- ZrH7CN4F5 (Pnma, Z = 4, 283 K, diffraction): unit cell volume (measured) 739.2 Å³, or 10.27 Å³ per atom
- AgCNO (trigonal, R-3, hexagonal axes, 72 atoms per cell, single crystal, X-ray diffraction): unit cell volume (measured) 1180 Å³, or 16.39 Å³ per atom
- ZnH6C4I2N2 (Cmcm, Z = 4, 220 K, diffraction): unit cell volume (measured) 1042 Å³, or 17.37 Å³ per atom
- Na4Zr2Si3O12 (rhombohedral NASICON, R-3c, hexagonal axes, 126 atoms per cell): unit cell volume (measured) 1627 Å³, or 12.92 Å³ per atom
- LaNi2 (Fd-3m, 24 atoms per cell, diffraction): unit cell volume (measured) 383 Å³, or 15.96 Å³ per atom
- FePO4 (berlinite type (alpha-FePO4), P3121, 18 atoms per cell, powder XRD): unit cell volume (measured) 246.2 Å³, or 13.68 Å³ per atom
- LaRhSn (ZrNiAl type, P-62m, 9 atoms per cell, X-ray powder diffraction): unit cell volume (measured) 204.3 Å³, or 22.70 Å³ per atom
- BN (cubic, F-43m, 8 atoms per cell): unit cell volume (measured) 47.44 Å³, or 5.93 Å³ per atom